Computed values

Formula	Space group	Case	experimental value	Theory	Result
triclinic C20H26O16Zn2	No. 2	-	-	DFT-HSE06	calculated minimum direct energy gap 3.73 eV; calculated band gap with SOC 3.69 eV
tetragonal Ag2CdTiS4	No. 121	-	-	DFT-HSE06	calculated minimum direct energy gap 2.27 eV; calculated band gap with SOC 1.78 eV
tetragonal LiCaMoF6	No. 102	-	-	DFT-HSE06	calculated minimum direct energy gap 5.10 eV
tetragonal Rb2NaCmF6	No. 87	-	-	DFT-r2SCAN	calculated minimum direct energy gap 4.41 eV
cubic rubidium hexabromostannate	-	-	-	r2SCANh	calculated minimum direct energy gap 2.38 eV
Ba2AgTeO6	I4/m	-	-	DFT-HSE06	calculated minimum direct energy gap 1.62 eV
monoclinic Ba2Np3S8	No. 12	-	-	DFT-HSE06	calculated minimum direct energy gap 2.24 eV
monoclinic K4Fe2O5	No. 14	-	-	DFT-HSE06	calculated minimum direct energy gap 4.40 eV
RaHfF6	R-3m	-	-	DFT-r2SCAN	calculated minimum direct energy gap 7.78 eV; calculated band gap with SOC 7.78 eV
BaCa2SbP	P4mm	-	-	DFT-HSE06	calculated minimum direct energy gap 2.29 eV; calculated band gap with SOC 2.06 eV; calculated SOC-corrected minimum direct gap 2.13 eV
triclinic C24H38Cu4I6N4O4	No. 2	-	-	DFT-HSE06	calculated minimum direct energy gap 2.70 eV; calculated band gap with SOC 2.60 eV; calculated SOC-corrected minimum direct gap 2.60 eV
hexagonal BiVSiO6	No. 188	-	-	r2SCAN+rVV10	calculated minimum direct energy gap 1.12 eV
B1 strontium selenide	-	using the r2SCAN-rVV10 relaxed structure	smallest direct gap 4.47 eV (NaCl type, single crystal, 2 K, direct gap at X point)	r2SCAN0	calculated minimum direct energy gap 4.68 eV
orthorhombic KHg2InS4	No. 23	-	-	DFT-HSE06	calculated minimum direct energy gap 2.89 eV; calculated band gap with SOC 2.59 eV; calculated SOC-corrected minimum direct gap 2.89 eV
antifluorite potassium hexabromorhenate(IV)	-	-	-	DFT-HSE06	calculated minimum direct energy gap 2.77 eV
hexagonal CaIn2As2	No. 194	-	-	DFT-HSE06	calculated minimum direct energy gap 0.45 eV; calculated band gap with SOC 0.43 eV
orthorhombic K3AgO2	No. 72	-	-	DFT-HSE06	calculated minimum direct energy gap 3.11 eV; calculated band gap with SOC 3.10 eV
gadolinium aluminate perovskite	No. 62	-	optical gap 7.08 eV (host exciton energy)	PBE0	calculated minimum direct energy gap 7.67 eV
monoclinic RbNa2PbF8	No. 10	-	-	DFT-HSE06	calculated minimum direct energy gap 4.53 eV; calculated band gap with SOC 4.51 eV
monoclinic Ge4(CO3)Br6·H2O	No. 11	-	-	DFT-HSE06	calculated minimum direct energy gap 3.81 eV
monoclinic CaBi2O4	No. 15	-	-	DFT-HSE06	calculated minimum direct energy gap 3.92 eV; calculated density 6.78 g/cm^3; energy above the lowest-energy combination of other phases -23 meV per atom
C6H10N18O4	P21/c	-	-	DFT-HSE06	calculated minimum direct energy gap 3.23 eV; calculated band gap with SOC 3.13 eV
jalpaite (Ag3CuS2)	-	at the r²SCAN equilibrium geometry	band gap 1.05 eV (tetragonal, 298 K, direct, approximate value)	B3LYP	calculated minimum direct energy gap 1.28 eV
Li2AgAlF6	R3	-	-	DFT-HSE06	calculated minimum direct energy gap 5.46 eV; calculated band gap with SOC 5.30 eV